1. Sc2Co3Ga (space group R-3m, no. 166): DFT-LDA lowest zone-centre optic mode frequency (negative when imaginary) 105.8 1/cm
2. Fm-3m K2PdCl6(111) on P63/mmc MoSe2(0001): r²SCAN+rVV10 separation work 0.308 J/m2, minimum interfacial distance 3.64 Å, interfacial dipole energy 0.631 eV
3. RbBO2 (rubidium metaborate) (space group R-3c, no. 167): r2SCAN meta-GGA volume 16 Å³/atom [experiment: volume = 16.12 Å³/atom (293 K, diffraction)]
4. VSbF2 (space group C2/m, no. 12): r²SCAN+U+rVV10 V-site μ_spin magnitude (incl. SOC) 2.24 μ_B
5. Pd3NiSi2 (space group P-4m2): PET-OMat-S (machine-learned potential) elastic stiffness coefficient c44 42.78 GPa, ν_VRH 0.389, polycrystalline longitudinal elastic wave velocity vl 5.077 km/s, shear sound speed (polycrystalline) 2.168 km/s, θD from elastic constants 296.4 K
6. Li2Cu2PoO6 (space group C2/m, no. 12): r2SCAN meta-GGA energy above hull (E_hull) 86 meV per atom, cohesive energy of the solid 3.88 eV/atom, ρ 5.84 g/cm^3, formation enthalpy with spin-orbit coupling -1.078 eV/atom
7. tantalum carbide deposited on zinc oxide (10-10): r²SCAN with HSE06 band edges (remark: this method failed its lab check) Schottky barrier to the conduction band -0.19 eV, Schottky barrier to the valence band 2.69 eV
8. ZnPdTeO6 (space group P-31c), at 300 K: r2SCAN meta-GGA κph 9.3 W m⁻¹ K⁻¹, lattice thermal conductivity without isotope scattering 9.4 W m⁻¹ K⁻¹, κL at 100 nm grain size 6.0 W m⁻¹ K⁻¹, lattice thermal diffusivity 3.4 mm²/s, constant-volume volumetric heat capacity ρc_v 2.71 MJ/(m³ K), heat-capacity-weighted anharmonic phonon linewidth as a percentage of frequency 1.3